Simulation summary

## Cs2NaMoCl6 [R3]
r2SCAN+U+rVV10 results
remark: the magnetic order is undecided
largest site-resolved magnetic moment: 2.15 μ_B
magnetic polarization J: 0.04 T
energy advantage of parallel spin alignment over the best alternative arrangement: -40 meV per magnetic atom

## MoCr3Mg2O8 [R-3m]
r²SCAN results
largest site-resolved magnetic moment: 2.40 μ_B
magnetic polarization J: 0.47 T
energy advantage of parallel spin alignment over the best alternative arrangement: -117 meV per magnetic atom

## Cr2O7As [P1]
r2SCAN+U results
largest site-resolved magnetic moment: 2.31 μ_B
magnetic polarization J: 0.00 T
energy advantage of parallel spin alignment over the best alternative arrangement: -1 meV per magnetic atom

## Fe3GeTe [P-6m2]
r²SCAN results
largest site-resolved magnetic moment: 2.82 μ_B
magnetic polarization J: 1.14 T
unsigned degree of spin polarisation at E_F: 40 %
energy advantage of parallel spin alignment over the best alternative arrangement: 41 meV per magnetic atom

## Ni4FeGd [P-6m2]
r²SCAN results
largest site-resolved magnetic moment: 7.14 μ_B
magnetic polarization J: 0.38 T
unsigned degree of spin polarisation at E_F: 56 %
energy advantage of parallel spin alignment over the best alternative arrangement: -25 meV per magnetic atom
expt.: Ni4FeGd (P6/mmm): saturation moment per atom = 0.542 μB

## FeHgF5 [Immm]
r2SCAN+U results
largest site-resolved magnetic moment: 4.06 μ_B
magnetic polarization J: 0.00 T
energy advantage of parallel spin alignment over the best alternative arrangement: -62 meV per magnetic atom

## triclinic copper(II) tungstate
r²SCAN results
largest site-resolved magnetic moment: 0.68 μ_B
magnetic polarization J: 0.00 T
energy advantage of parallel spin alignment over the best alternative arrangement: -15 meV per magnetic atom
expt.: ordered moment = 0.67 μB (for Cu)

## BaRu2O6 [P63/mcm]
r²SCAN results
largest site-resolved magnetic moment: 1.38 μ_B
magnetic polarization J: 0.00 T
energy advantage of parallel spin alignment over the best alternative arrangement: -255 meV per magnetic atom

## Ir2Sr [Fd-3m]
r²SCAN results
largest site-resolved magnetic moment: 0.26 μ_B
magnetic polarization J: 0.10 T
unsigned degree of spin polarisation at E_F: 4 %
energy advantage of parallel spin alignment over the best alternative arrangement: 6 meV per magnetic atom

## SrCa2MnN3 [P21/m]
r²SCAN results
largest site-resolved magnetic moment: 1.37 μ_B
magnetic polarization J: 0.20 T
unsigned degree of spin polarisation at E_F: 100 %
energy advantage of parallel spin alignment over the best alternative arrangement: 14 meV per magnetic atom

## MoCrCl6 [P-62m]
r2SCAN+U results
largest site-resolved magnetic moment: 2.70 μ_B
magnetic polarization J: 0.00 T
energy advantage of parallel spin alignment over the best alternative arrangement: -265 meV per magnetic atom

## Fe3Ba4O10 [Cmce]
r2SCAN+U results
remark: the magnetic order is undecided
largest site-resolved magnetic moment: 3.52 μ_B
magnetic polarization J: 0.61 T
unsigned degree of spin polarisation at E_F: 89 %
energy advantage of parallel spin alignment over the best alternative arrangement: 0.4 meV per magnetic atom

## ReMnPb2O6 [I4mm]
r2SCAN+U results
largest site-resolved magnetic moment: 4.01 μ_B
magnetic polarization J: 0.00 T
energy advantage of parallel spin alignment over the best alternative arrangement: -16 meV per magnetic atom

## OsPdCl7 [P4_2/mmc]
r²SCAN results
largest site-resolved magnetic moment: 1.10 μ_B
magnetic polarization J: 0.00 T
unsigned degree of spin polarisation at E_F: 0.0 %

## chromous chloride (CrCl2) [Immm]
r2SCAN+rVV10 results
largest site-resolved magnetic moment: 3.37 μ_B
magnetic polarization J: 0.00 T
energy advantage of parallel spin alignment over the best alternative arrangement: -14 meV per magnetic atom
expt.: CrCl2 (Pnnm): ordered moment = 3.68 μB (for Cr, 4.2 K)

## Rh13Fe2Ce [R-3m]
r²SCAN results
largest site-resolved magnetic moment: 3.49 μ_B
magnetic polarization J: 0.00 T
unsigned degree of spin polarisation at E_F: 0.0 %
energy advantage of parallel spin alignment over the best alternative arrangement: -5 meV per magnetic atom

## Cr2CuS3Cl [R-3m]
GGA-PBE results
largest site-resolved magnetic moment: 2.66 μ_B
magnetic polarization J: 0.00 T
energy advantage of parallel spin alignment over the best alternative arrangement: -2 meV per magnetic atom
expt.: Cr2CuS3Cl (spinel, Fd-3m): saturation moment per atom = 0.734 μB

## Rb2Ni4O11N [P3m1]
r2SCAN+rVV10 results
largest site-resolved magnetic moment: 0.79 μ_B
magnetic polarization J: 0.04 T
unsigned degree of spin polarisation at E_F: 32 %
energy advantage of parallel spin alignment over the best alternative arrangement: 1 meV per magnetic atom

## Cs3MoF6 [P21/c]
GGA-PBE results
largest site-resolved magnetic moment: 1.71 μ_B
magnetic polarization J: 0.00 T
energy advantage of parallel spin alignment over the best alternative arrangement: 0.0 meV per magnetic atom

## Mn4LuSrP4 [P4/mmm]
r²SCAN results
largest site-resolved magnetic moment: 3.20 μ_B
magnetic polarization J: 0.00 T
unsigned degree of spin polarisation at E_F: 0.0 %
energy advantage of parallel spin alignment over the best alternative arrangement: -82 meV per magnetic atom

## Fe5Co4Ge3O16 [Cm]
r2SCAN+U results
remark: the magnetic order is undecided
largest site-resolved magnetic moment: 3.93 μ_B
magnetic polarization J: 1.10 T
energy advantage of parallel spin alignment over the best alternative arrangement: -28.2 meV per magnetic atom

## LiMn2RhN [P4/mmm]
r²SCAN results
largest site-resolved magnetic moment: 2.96 μ_B
magnetic polarization J: 0.00 T
unsigned degree of spin polarisation at E_F: 0.0 %
energy advantage of parallel spin alignment over the best alternative arrangement: -200.8 meV per magnetic atom

## CdAu2Eu2 [Immm]
r²SCAN results
largest site-resolved magnetic moment: 6.86 μ_B
magnetic polarization J: 1.30 T
unsigned degree of spin polarisation at E_F: 48 %
energy advantage of parallel spin alignment over the best alternative arrangement: 13 meV per magnetic atom

## MnVF6 [P-1]
r2SCAN+U results
largest site-resolved magnetic moment: 4.18 μ_B
magnetic polarization J: 0.66 T
energy advantage of parallel spin alignment over the best alternative arrangement: 0.8 meV per magnetic atom

## GaMnRh2 [Fm-3m]
r²SCAN results
largest site-resolved magnetic moment: 3.86 μ_B
magnetic polarization J: 0.00 T
unsigned degree of spin polarisation at E_F: 0.0 %
energy advantage of parallel spin alignment over the best alternative arrangement: -31 meV per magnetic atom

## GaNi2Li [Fm-3m]
r²SCAN results
largest site-resolved magnetic moment: 0.20 μ_B
magnetic polarization J: 0.09 T
unsigned degree of spin polarisation at E_F: 38 %
energy advantage of parallel spin alignment over the best alternative arrangement: 5.7 meV per magnetic atom

## manganese(IV) oxyhydroxide (MnO(OH)2) [Cm]
r2SCAN+U+rVV10 results
largest site-resolved magnetic moment: 2.55 μ_B
magnetic polarization J: 0.00 T
energy advantage of parallel spin alignment over the best alternative arrangement: -2 meV per magnetic atom

## CrLiF4 [Cmmm]
r²SCAN results
remark: the magnetic order is undecided
largest site-resolved magnetic moment: 2.37 μ_B
magnetic polarization J: 0.55 T
energy advantage of parallel spin alignment over the best alternative arrangement: 0.0 meV per magnetic atom

## ZnNi9Ta2 [I4/mmm]
r²SCAN results
remark: the magnetic order is undecided
largest site-resolved magnetic moment: 0.14 μ_B
magnetic polarization J: 0.02 T
unsigned degree of spin polarisation at E_F: 51 %
energy advantage of parallel spin alignment over the best alternative arrangement: 2 meV per magnetic atom

## Heusler AlFeNi2
r²SCAN results
largest site-resolved magnetic moment: 3.09 μ_B
magnetic polarization J: 0.94 T
unsigned degree of spin polarisation at E_F: 63 %
energy advantage of parallel spin alignment over the best alternative arrangement: 16 meV per magnetic atom

## Fe2Ca3O5Br2 [I4/mmm]
r2SCAN+rVV10 results
largest site-resolved magnetic moment: 3.58 μ_B
magnetic polarization J: 0.00 T
energy advantage of parallel spin alignment over the best alternative arrangement: -376 meV per magnetic atom

## Ba2FeUO6 [Fm-3m]
r2SCAN+U results
largest site-resolved magnetic moment: 4.01 μ_B
magnetic polarization J: 0.48 T
energy advantage of parallel spin alignment over the best alternative arrangement: 20 meV per magnetic atom